At the rev-vdW-DF2 level, PbBrF [P4/nmm] shows a V/N of 22.3 Å^3/atom. Experimentally, it has a volume of 22.10 Å³/atom (diffraction).

At the RPBE level, zinc-blende CdSe [F-43m, No. 216] (biaxially strained by -0.5% in the (001) plane) shows a V/N of 31.0 Å^3/atom. Measurements on unstrained CdSe (P63mc) find a volume of 28.05 Å³/atom (diffraction).

At the r2SCAN meta-GGA level, HfSi17N24 [Pm] shows a V/N of 10.7 Å^3/atom.

According to DFT (PBEsol), ordered Mg0.75Zn0.25O [Cmmm, No. 65] (uniaxial strain ε = -0.8% along [010]) has a wavenumber of the lowest-lying optical phonon at the Brillouin zone centre (negative if imaginary) of 148.3 cm⁻¹.

According to DFT (PBEsol), ordered BeSe0.5S0.5 [P-4m2, No. 115] has a V/N of 15.5 Å^3/atom.

According to r²SCAN+rVV10, InSb2S4I [C2/m, No. 12] has a wavenumber of the softest optical phonon of 42 cm⁻¹ and a wavenumber of the highest vibrational mode at the Brillouin zone center with TO–LO splitting of 298 cm⁻¹.

At the r²SCAN+rVV10 level, Lu2MgSe4 [I-4m2, No. 119] shows a net magnetization of 0.00 μB/atom.

According to r²SCAN+rVV10, KTlCl4 [I41/a, No. 88] has a calculated density of 3.62 g cm⁻³, an energy above the convex hull of competing phases of -5 meV atom⁻¹ and a crystal binding energy relative to isolated atoms of 2.82 eV per atom.

At the DFT-LDA level, Li2AsTaO6 [R3, No. 146] shows a m_e* of 0.94 m_e.

According to r²SCAN+rVV10, GaSeCl [Pnnm, No. 58] has a maximum eigenvalue of the hole effective-mass tensor of 3.67 m_e, a splitting between the top two valence bands at the VBM of 0.02 eV, a minimum energy separation to the next conduction band for states near the CBM of 0.37 eV, a closest approach in energy of the top valence band to the next lower band around the VBM of 0.00 eV, a splitting between the spin-up and spin-down conduction band minima of 0.00 eV and a depth of the highest opposite-spin valence state below the valence band maximum of 0.00 eV.

According to r²SCAN+rVV10, KNi2AlO6 [Cm, No. 8] has a V/N of 12.7 Å^3/atom.

At the PBE+D3 level, Al4Sb3P [P-43m] shows a direction-averaged hole mass m_h (harmonic mean) of 0.199 m_e.

At the r2SCAN meta-GGA level, monoclinic Na2CO3 (remark: without LO-TO splitting) shows a highest optical phonon frequency at Γ of 1457 cm⁻¹. Experimentally, Na2CO3 (C2/m) has a highest zone-centre phonon of 1425 cm⁻¹ (film, 80 K, infrared absorption).

At the r2SCAN meta-GGA level, NaTmHg2Tl4 [P4/mmm, No. 123] (remark: 4f moments left out) shows a net magnetization of 0.00 μB/atom.

According to r²SCAN+rVV10, Cu(OH)F [P21, No. 4] has a calculated density of 4.66 g cm⁻³, an energy above the convex hull of competing phases of 19 meV atom⁻¹ and a crystal binding energy relative to isolated atoms of 3.86 eV per atom.

According to SCAN, the trigonal Mg3Bi2(11-20) surface (d_slab = 9.4 Å) (remark: doubtful: it includes the strain energy of another functional's geometry) has an E_surf of 0.53 J/m2.